DFT results

GaAl₂As₂Sb (No. 119) by r²SCAN -> electron effective mass 0.19 electron masses
Nd₃Cu₃Sb₄ (No. 220) by r2SCAN+rVV10 -> bulk modulus 82 GPa
KCuZrSe₃ (No. 63) by HSE06 -> computed least direct gap 1.01 eV; vs measured: band gap = 0.9 eV (powder, diffuse reflectance)
LiAlSi2O6 (Ibam), temperature: 1200 by PET-MAD corrected by r2SCAN -> mean linear thermal expansion from 300 K to 1200 K in dynamics under a potential corrected by DFT 6.2 10⁻⁶/K, largest less least expansion among the cell's axes, from 300 K to 1200 K, in dynamics under a potential corrected by DFT 11.5 10⁻⁶/K, size of the mean linear thermal expansion from 300 to 1200 K 6.2 10⁻⁶/K
ScMgB2N (R3m) by r²SCAN -> formation energy -0.90 eV per atom
2H-SiC, [0001]–[112̄0] shear strain: +1.5% by GFN1-xTB (tight binding) -> hole mass (harmonic mean over directions) 1.052 m_e, energy relative to the unstrained cell 0.853 meV/atom, shear stress 1.611 GPa; vs measured: unstrained SiC (phase not stated): hole mass = 1 m_e
K₂SO₄ (No. 164) by HSE06 -> computed least direct gap 7.10 eV
TiSi₃C₄ (No. 115) by PBEsol (remark: doubtful) -> mean electronic relative permittivity 9.869, long-wavelength refractive index (mean over directions) 3.142
Mn₄P₂Se (No. 59) by r²SCAN -> density 4.25 g/cm³, energy above competing phases 42 meV/atom, cohesive energy 3.80 eV/atom
B3 BeSe by r²SCAN -> density 4.25 g/cm³, energy above competing phases -939 meV/atom, cohesive energy 4.10 eV/atom; vs measured: density = 4.315 g/cm³ (sphalerite), cohesive energy = 725 kJ/mol (heats of formation)
VOs (No. 221) by r²SCAN -> largest atomic moment 0.82 μB, magnetisation 0.31 T, size of the spin polarisation at Fermi level 65 %, lead of parallel spins over the best other order 41 meV per magnetic atom
Al2AsSb (R3m) by PBEsol+D3(BJ) -> computed band gap 0.32 eV
Ba₅Ga (No. 189) by r²SCAN -> largest atomic moment 0.17 μB, magnetisation 0.00 T, size of the spin polarisation at Fermi level 0.0 %
LaAgPb₂ (No. 129) by optB88-vdW -> computed band gap 0.00 eV
TlPb₃F₉ (No. 148) by r2SCAN+rVV10 -> magnetic moment 0.00 μB per atom
RhPdCd2 (Fm-3m) by r²SCAN -> density 10.91 g/cm³, cohesive energy 3.24 eV/atom, states at Fermi level 0.18 per eV per atom
LaZnSbO (No. 129) by r2SCAN+rVV10 -> magnetic moment 0.00 μB per atom
Th2Au2Cd (P4/mbm) by r²SCAN -> computed band gap 0.00 eV
BaFe₂N₂ (No. 72) by PBEsol -> magnetic moment 0.00 μB per atom
NbO(PO₄) (No. 85) by HSE06 -> computed least direct gap 5.20 eV
Ni2CoAlSe4 (P1) by r²SCAN -> lead of parallel spins over the best other order -62 meV per magnetic atom
KSrCu (P-3m1) by PBEsol -> magnetic moment 0.00 μB per atom
KCo2As2 (I4/mmm) by r2SCAN+rVV10 -> volume 18.7 Å³ per atom
rock-salt YSb (Fm-3m) by PET-OMAD-S (machine-learned potential) -> bulk modulus 66 GPa; vs measured: bulk modulus = 66 GPa (NaCl type)